LiInThBr6 (P-31c); r²SCAN+rVV10 shifted to the HSE06 gap; n(0): 1.94; high-frequency dielectric constant: 3.75; n at 589 nm: 2.00; birefringence Δn at long wavelengths: 0.003; optical anisotropy Δn (589 nm): 0.008; Abbe number: 19
MnRuPtZn (F4̄3m, #216); r²SCAN; volume dependence of the magnetic moment, ∂ln m/∂ln V: 0.74; bulk modulus of elasticity: 198 GPa
NiAs-type beryllium selenide, at 4 gigapascals; r²SCAN; CBM effective mass: 0.39 m0
Y₃Al₅S₁₂ (Ia3̄d, #230); HSE; theoretical bandgap: 3.1 eV
KMgTiCl6 (C2/c); r²SCAN+U+rVV10 (remark: without LO-TO splitting); top zone-centre optical mode: 388 cm⁻¹
Al₆PAs₃Sb₂ (P3m1, #156), constrained to the Ga₆PAs₃Sb₂ lattice; HSE; theoretical bandgap: 1.2 eV
Sb2Te2S (R-3m), S on Sb's site, in the growth that favours it most; r²SCAN+rVV10 with HSE06 band edges; formation energy (EF = Eg/2): 1.36 eV
ScSbTe₃ (R3m, #160); HSE; theoretical bandgap: 1.1 eV
Sr₂OTe (Cmcm, #63); HSE; theoretical direct gap Eg^dir: 2.40 eV; theoretical E_gap with SO coupling: 2.31 eV; theoretical min. direct gap (incl. SOC): 2.31 eV
Ba₂Sr₂P₂O (I4/mmm, #139); r²SCAN+rVV10; mean atomic volume: 28 Å³ per atom
Ga₂HfO₅ (P2₁/c, #14); r²SCAN; mean atomic volume: 10 Å³ per atom
ordered W₀.₅Mo₀.₅Se₂ (P6̄m2, #187); GW (G0W0@r²SCAN); theoretical bandgap: 1.4 eV [experiment: W0.5Mo0.5Se2 (monolayer, P63/mmc): optical gap 1.63 eV (monolayer, 12 K, photoluminescence)]
LaPtAs (I4₁md, #109); r²SCAN; unit-cell edge length a: 4.242 angstrom; c-axis length: 15.16 angstrom; theoretical density: 9.953 g/cm³; ⟨dNN⟩: 2.734 angstrom; shortest La–neighbor distance in the first coordination shell: 3.252 angstrom; longest La–X distance (X = first-shell neighbor): 3.305 angstrom
Zr₃Cr₂Ga₆ (Pmmn, #59), double counting: fixed, bands: pbesol, kelvin: 600; PBEsol+DMFT at 600 K with a fixed double counting, paramagnetic; theoretical paramagnetic-phase band gap from dynamical mean-field theory: 0.0 eV; ratio of the DMFT effective mass to the band mass: 1.49; DMFT electronic specific heat coefficient per formula unit: 20.6 mJ/(mol K²); maximum persistent local moment μ_loc (one Cartesian component, paramagnetic DMFT): 0.79 μ_B; max. local √⟨m_z²⟩ (DMFT): 2.233 μ_B
Sr₂HgO₂At₂ (C2/m, #12); r²SCAN+rVV10; principal component of the electric field gradient at the strontium site: -6.96 ×10²¹ V/m²; EFG asymmetry (Sr): 0.92; magnitude of CQ(Sr): 51.3 MHz; highest Sr NQR frequency: 7.94 MHz; principal component of the electric field gradient at the oxygen site: 12.4 ×10²¹ V/m²; EFG asymmetry (O): 0.02
YMgCo₂Ni₂ (Imm2, #44); r²SCAN + spin-orbit coupling; orbital moment of Co for a-axis magnetisation: 0.084 μ_B; orbital moment of Ni for a-axis magnetisation: 0.037 μ_B; mL(Co) with spins along the c direction: 0.069 μ_B; mL(Ni) with spins along the c direction: 0.022 μ_B
CaAl₂TiO₆ (C2/c, #15); HSE; theoretical bandgap: 5.6 eV
ordered PbZr₀.₂Ti₀.₈O₃ (Cmm2, #35); r²SCAN; theoretical E_gap with SO coupling: 2.27 eV
Ba₂CuTi₂F₁₄ (C2/c, #15); r²SCAN; ΔE_hull: 55 meV/atom; atomisation energy per atom: 5.14 eV per atom; theoretical density: 4.22 g/cm³
ScAlBi2O6 (Cm); r²SCAN+D3(BJ); static relative permittivity: 24
Zr₄CO (P2/m, #10); r²SCAN; theoretical density: 6.52 g/cm³
SiC, Bi migration by the vacancy mechanism, 4H, on Si's site, paired with a vacancy of Si, charge -2, unpaired electrons: 1; HSE (remark: this method missed its lab check); barrier height for (0 0 1) in-plane migration: 3.43 eV
SrZnNiF6 (P-31c); r²SCAN+U; first-neighbor distance r(Ni–F): 2.01 angstrom; first-neighbor distance r(Zn–F): 2.03 angstrom; first-neighbor distance r(Sr–F): 2.44 angstrom
Y₃Mg₃IrCu₂ (P6̄2m, #189); r²SCAN; first-neighbor distance r(Mg–Ir): 2.73 angstrom; first-neighbor distance r(Mg–Cu): 2.81 angstrom; first-neighbor distance r(Y–Ir): 2.93 angstrom